According to DFT-r2SCAN, Ag₄Au₅Ga (space group #2) (remark: metallic, and in good metals electrons carry most of the heat) has a ratio of bulk to shear moduli (K/G) of 6.74, a speed of sound (longitudinal) of 3.22 km/s, a transverse elastic wave velocity vt of 1.13 km/s, an average sound velocity of 1.29 km/s, a Debye characteristic temperature of 148 K and a minimum phonon thermal conductivity of 0.46 W/mK.
At the r2SCAN+U level, NiO₉P₃Tl (space group #146) shows a conduction-band effective mass parallel to the ab plane of 10 m_e and an electron effective mass along c of 12 m_e.
According to DFT-r2SCAN, LaS₅Y₄ (space group #71) has a colour parameter L* of 85, an a* value of 1, a CIE b* of 32 and a colour coordinate C* (CIELAB) of 32.
At the DFT-r2SCAN level, 189Os Mössbauer spectroscopy of K₃N₃Os (space group #63) shows an Os IS (vs. 189Ir source) of -4.10 mm/s.
At the an index that was given by hand level, Ru₂SbTi (space group #139) (gap: HSE06) (remark: with an index that was given by hand) shows a reticle-induced offset in best focus between two pitches of 14.5 nm, a dense-line contrast of the mask of 92.3 %, a real part of the film's complex refractive index at 193 nm of 0.90 and a thin-film extinction coefficient (k) at λ = 193 nm of 2.17.
According to r2SCAN+rVV10, Fm-3m GeTe(110) on P41212 SiO2(100) has a shortest distance across the interface of 1.81 Å.
According to DFT-r2SCAN, the (101) surface of Cu2ZnGeTeS3 (space group P1) has an E_surf of 0.48 J/m2.
At the rev-vdW-DF2 level, As₄Te₅ (space group #11) shows a theoretical band gap Eg of 0.29 eV.
According to DFT-r2SCAN, magnesium substituting for zinc in Sb₂SnZn (space group #122) (1-in-10 replacement) has a theoretical largest Eg near the Fermi energy of 0.226 eV and a theoretical energy separation between the highest filled and lowest empty states of 0.226 eV. In the lab, undoped Sb2SnZn (chalcopyrite, I-42d) shows a band gap of 0.4 eV (298 K).
According to DFT-r2SCAN, CeCo2GeN (space group Cmcm) has a closest Co–N contact distance of 1.83 Å, a closest Co–Ge contact distance of 2.39 Å and a closest Ce–N contact distance of 2.56 Å.
At the r2SCAN+rVV10 level, C14H23NOSi (space group P-1) shows an O-site Vzz of 17.0 ×10²¹ V/m², a ηQ(O) of 0.37, a modulus of the oxygen nuclear quadrupole coupling e²Qq/h of 10.5 MHz and a highest O NQR frequency of 3.07 MHz.
According to DFT-HSE06, Mg4LaCd (space group P4/mmm) has a lowest zone-center optical phonon frequency (negative if imaginary) of 62.78 cm-1.
According to r2SCAN+rVV10, Bi₂Se₃ (space group #12) has a D_calc of 7.56 g/cm³, an energy relative to the most stable decomposition products of 62 meV atom⁻¹ and a cohesive energy of 3.02 eV atom⁻¹. Experiment gives Bi2Se3 (R-3m) a cohesive energy of 2.62 eV per atom (heats of formation). Experiment gives Bi2Se3 (hexagonal, R-3m) a density of 7.5 g/cm³ (298 K).
At the DFT-r2SCAN level, AgAl₂AuSe₄ (space group #82) shows a volume of 24.4 Å³/atom.
At the r2SCAN + SOC level, electrons in Sr3Hf2TiO9 (space group P-3m1) shows a Seebeck coefficient α for a doping density of 1e+18/cm³ at 600 K of -709 uV/K, a Seebeck coefficient α for a doping density of 1e+19/cm³ at 600 K of -511 uV/K, a Seebeck coefficient α for a doping density of 1e+20/cm³ at 600 K of -317 uV/K and a Seebeck coefficient α for a doping density of 1e+21/cm³ at 600 K of -146 uV/K.
According to an independent-particle absorption spectrum (r2SCAN, shifted to HSE06's gap), β-MgMoO4 (space group C2/m) has a theoretical optical absorption edge minus bandgap of 0.16 eV, a birefringence at a wavelength of 589 nm of 0.037 and a real refractive index (589 nm) of 1.98. In the lab, MgMoO4 (C2/m) shows a refractive index of 1.84 (powder, at 589 nm, greatest principal value, grain immersion in white light).